According to HSE06, the point defect In_{Sb} in InS3Sb in Pnma has a (0/+2) thermodynamic transition level above the valence band edge of 0.54 eV, a (0/+2) thermodynamic transition level below the conduction band edge of 1.61 eV, an acceptor ionization energy (−1/0) of 1.83 eV, a (−1/0) thermodynamic transition level below the conduction band edge of 0.31 eV, a (−2/−1) thermodynamic transition level above the valence band edge of 1.85 eV and a (−2/−1) thermodynamic transition level below the conduction band edge of 0.30 eV.

According to r2SCAN+rVV10, a (010)-oriented surface of yttrium indium telluride Y3InTe2 in Immm has a γ_surf of 0.73 J/m^2.

At the r2SCAN level, Zn2GeO4 in Imma (on the lattice of Zn2SiO4) shows an ε_s of 10.5. In experiments on unstrained Zn2GeO4 (R-3), the static permittivity is 7.02 (polycrystal, infrared dispersion analysis).

According to r2SCAN with spin–orbit coupling, BaO12Rh2Se4 in P2/c has a hole-band spin splitting of 0.00 meV, a linear-in-k valence-band spin-splitting parameter of 0.00 eV Å, a conduction band spin-splitting energy of 0.00 meV and a spin-splitting strength α in the conduction band of 0.00 eV Å.

According to r2SCAN+rVV10, PtTe5 in Cmmm has a ρλ figure of merit along the worst transport axis of 724 ×10⁻¹⁶ Ω m².

According to r2SCAN+rVV10, C7H4ClFO in P21/c has an energy above hull (E_hull) of 266 meV per atom, an atomization energy per atom of 5.20 eV/atom and a ρ of 1.68 g/cm3.

At the MACE-MPA-0 (machine-learned potential) level, cubic BaFeO3 in Pm-3m (-1.2% uniaxial strain along [001]) shows a V/N of 13.0 Å³/atom. In the lab, unstrained BaFeO3 (R3m) shows a volume of 13.08 Å³/atom (293 K, diffraction).

At the r2SCAN level, the yttrium palladium zinc silicide YPdZnSi2 in I-4m2 shows a g(E_F) of 0.19 per eV per atom.

At the r2SCAN+rVV10 level, PrBO3 in Pnma shows a ρ of 5.59 g/cm3 and an energy above the lowest-energy combination of other phases of -92 meV per atom.

According to r2SCAN, ordered CuCd0.5Zn1.5GaS4 in P1 has a V/N of 19.7 Å³/atom.

At the r2SCAN level, Na2MgZrS4 in P2/m shows a V/N of 20.1 Å³/atom.

At the r2SCAN with spin–orbit coupling level, FrFe2S3 in Cmcm shows an orbital contribution to the Fe magnetic moment with spins oriented along [1 0.54 0] of 0.033 μB and an orbital contribution to the Fe magnetic moment with spins oriented along [−0.79 1 0] of 0.033 μB.

According to r2SCAN, SrAl2Sb2O7 in R32 (at 300 K) has a median mean free path of heat-carrying phonons of 29 nm, a thermal-conductivity-weighted median phonon group velocity of 2.5 km/s and a median τ_ph (heat carriers) of 11 ps.

According to r2SCAN, Nd2Co15Ga2 intermetallic in R-3m has a Nd 5d contribution to N(E_F) in states per eV per Nd atom of 0.36, a Co 3d contribution to N(E_F) in states per eV per Co atom of 0.65, a Ga 4s contribution to N(E_F) in states per eV per Ga atom of 0.039 and a Ga 4p contribution to N(E_F) in states per eV per Ga atom of 0.27.

At the r2SCAN level, the cesium yttrium zinc selenide CsYZnSe3 in Cmcm shows an ε_s of 10.7.

According to HSE06, C18H14N2O2S2 in P21/c has a calculated band gap E_g of 2.67 eV. Experiment gives it an optical gap of 2.46 eV (diffuse reflectance).

According to PET-OMat-S (machine-learned potential), the yttrium platinum germanide YPt2Ge2 in P4/nmm (remark: doubtful: it relaxed to a cell whose proportions differ from the given one's by over 8%) has a V/N of 18.7 Å³/atom.

According to HSE06 with spin–orbit coupling, electron carriers in zinc indium aluminum fluoride ZnInAlF6 in Imma has a thermopower S with 1e+18 carriers/cm³ at 900 K of -746 μV/K, a thermopower S with 1e+19 carriers/cm³ at 900 K of -548 μV/K, a thermopower S with 1e+20 carriers/cm³ at 900 K of -350 μV/K and a thermopower S with 1e+21 carriers/cm³ at 900 K of -158 μV/K.

According to r2SCAN+rVV10, 46PbO–40WO3–14TeO2 glass (mol%) (remark: a learned potential made the glass; the cells have voids) has an average Z*(O) of -2.08 e, an average Z*(Pb) of 3.33 e, an average Z*(Te) of 3.75 e and an average Z*(W) of 4.94 e.

At the r2SCAN level, OSU in P4/nmm shows a reflectivity for light of wavelength 450 nm of 29 %, a reflectivity for light of wavelength 550 nm of 28 %, a reflectivity for light of wavelength 633 nm of 27 % and a reflectivity for light of wavelength 650 nm of 27 %.

At the r2SCAN level, MoCoNi3 intermetallic in Cm shows a V_zz(Mo) of -3.67 ×10²¹ V/m², a (V_xx − V_yy)/V_zz at the Mo site of 0.16, a Mo NQCC (absolute value) of 1.95 MHz, a highest pure quadrupole resonance frequency of molybdenum of 0.583 MHz, a V_zz(Co) of 2.16 ×10²¹ V/m² and a (V_xx − V_yy)/V_zz at the Co site of 0.18.

At the PBEsol level, As3Ga4N in Pmm2 (on the lattice of Ga4NP3) shows a N(E) within ~0.2 eV of E_F of 0.042 states/eV per atom.

At the r2SCAN level, Sc4HfPd5 intermetallic in P4/mmm shows a calculated band gap E_g of 0.00 eV.

According to r2SCAN, ScMg3Ir8 intermetallic in P3m1 has a hyperbolic spectral bandwidth Δ(ħω) of 0.00 eV and a mean imaginary dielectric constant ε₂ due to interband transitions at wavelengths of 800 to 2500 nm of 45.